Computed values

- MnAs$_2$Te$_4$ (C2/m): r2SCAN+rVV10 elastic constant C$_{11}$ 58.0 GPa, elastic constant C$_{12}$ 28.1 GPa, elastic constant C$_{13}$ 11.4 GPa, elastic constant C$_{22}$ 78.8 GPa, elastic constant C$_{23}$ 13.6 GPa, elastic constant C$_{33}$ 38.5 GPa
- BaCaAl$_4$O$_8$ (Imm2): HSE06 hybrid DFT calculated smallest valence-to-conduction band separation at the same k-point 6.68 eV, calculated band gap including spin-orbit coupling 6.34 eV
- SiTe (Cm): r2SCAN+rVV10 cell volume per atom 31 A^3/atom
- NbFe3Ni12 (P4/mmm): r2SCAN meta-GGA bulk modulus 217 GPa
- MnSnGeO$_6$(100) slab (P4$_2$nm), terminated by 2 O, with O beneath, from the bulk band edges: HSE06 hybrid DFT surface electron affinity (EA) 6.5 eV
- CaMgGe(001) slab (Pnma), film thickness 16.6 Å: HSE06 hybrid DFT calculated E$_g$ (direct) 0.392 eV
- MgMnSnF$_6$ (P312): r2SCAN+U magnetisation μ$_{0M}$ 0.45 T
- SrAu$_3$Ga (I4mm): r2SCAN meta-GGA (remark: doubtful: it relaxed to a cell whose proportions differ from the given one's by over 8%) calculated energy band gap 0.0 eV
- ScTa$_3$Zr$_2$ (P$\bar{6}$2m): MS-B86bl (remark: doubtful: it includes the strain energy of another functional's geometry) heat of formation 0.3 eV/atom
- LaCoCu$_2$ (R3m): DFT (PBEsol) bulk modulus 86 GPa
- SrAlB3O7 (Cmme), (010) surface, ending in B over O, from the bulk band edges: r2SCAN meta-GGA E$_{vac}$ − E$_{VBM}$ 8.6 eV
- C$_{28}$H$_{16}$N$_4$O$_2$S$_2$ (P$\bar{1}$): HSE06 hybrid DFT calculated energy band gap 0.8 eV
- Sc2MoB6 (P6/mmm): r2SCAN meta-GGA heat of formation -0.8 eV/atom
- AlN (F$\bar{4}$3m), under biaxial strain of -1.5% in the (001) plane: HSE06 hybrid DFT calculated E$_g$ (direct) 5.665 eV [observed: AlN (F-43m): smallest direct gap 5.93 eV (film, spectroscopic ellipsometry)]
- chalcopyrite ZnSiP$_2$ (I$\bar{4}$2d), under biaxial strain of +1.5% in the (001) plane, other dimensions fixed: HSE06 hybrid DFT calculated E$_g$ (direct) 1.971 eV [observed: unstrained ZnSiP2 (I-42d): smallest direct gap 2.96 eV (300 K, electroreflectance)]
- Tl3UF8 (I4/mmm): r2SCAN+U magnitude of the spin contribution to the uranium magnetic moment in the presence of SOC 0.81 Bohr magnetons, net spin moment with SOC 0.93 μB per formula unit